Calculated properties

compound  space group  case  experiment  method  remark  result
monocalcium aluminate-II  -  -  -  r²SCAN  -  ε(0) 9.4
CsAu3Se2  P-3m1  -  -  r2SCAN and r2SCAN+rVV10  -  highest polar longitudinal optical phonon frequency 245 1/cm
Ti2Pt(103) surface  #139  -  -  r²SCAN  -  electron work function 4.29 eV
Eu2CuS3  #62  -  -  r²SCAN  -  cell volume per atom 21.1 Å3/atom
Sr3SnSe2S2  #8  -  -  r2SCAN+rVV10  -  formation enthalpy -1.94 eV/atom
TmIrSn  #189  V_Tm migration, path: the easiest  -  r2SCAN on a learned potential's paths  -  diffusion barrier 2.41 eV
NaAuIn2(001) surface  #63  terminated by a half-occupied layer of NaAu, with In beneath  -  r²SCAN  -  surface energy γ 0.77 J/m²
disilicon dinitride oxide (Si2ON2)  #36  point defect V_Si⁰, silicon chemical potential at its upper limit  -  r²SCAN  -  unrelaxed E_form 13.81 eV
bcc aluminum  -  -  Al (Fm-3m): volume 16.41 Å³/atom (diffraction)  GGA-PBEsol  -  cell volume per atom 16.6 Å3/atom
Ti2TaC  P21/m  -  -  r²SCAN  -  mass density 8.30 g/cm3; formation energy ΔEcp relative to the most competing phases 56 meV per atom; cohesive energy (E_coh) 6.75 eV/atom; DOS at the Fermi level 0.74 per eV per atom
barium zinc pyrophosphate (BaZnP2O7)  #2  -  -  r²SCAN  -  most intense Raman peak 1045 1/cm; percentage contribution of the strongest mode to the total integrated Raman intensity 15; scattering efficiency of the strongest Raman line 29 ×10⁻⁹ per cm per sr; combined scattering efficiency of all Raman-active modes 190 ×10⁻⁹ per cm per sr; average electronic permittivity εel 2.84
C6H6Cl2KNO3S  #14  -  -  r2SCAN+rVV10  -  formation enthalpy -0.45 eV/atom
Hf2Ni2Ir2ZnAl  #115  -  -  r²SCAN  -  wavelength of the reflectance dip 580 nm; R at the reflectance dip 37 %
cesium lithium sulfate (CsLiSO4)  #62  -  a = 8.809, b = 5.449, c = 9.444 Å (diffraction, on the paper's own axes)  HSE  -  unit-cell parameter a 8.849 Å; lattice constant b 5.473 Å; c 9.592 Å
Rb3PdH5  #127  point defect Ca_Rb, 4h position, fractional coordinates 0.18, 0.68, 0.5, at the chemical potentials of the compound's decomposition products  -  r2SCAN with HSE06 band edges  further charges may be stable  formation energy for EF in the middle of the band gap 0.14 eV
orthorhombic AlInN2 (100) [wurtzite (11-20)]/hexagonal GaN (11-20) stack, fit 2  -  -  -  r2SCAN+rVV10 with HSE06 band edges  -  hole barrier from the film into the substrate -0.0652 eV; electron barrier from the substrate into the film -0.750 eV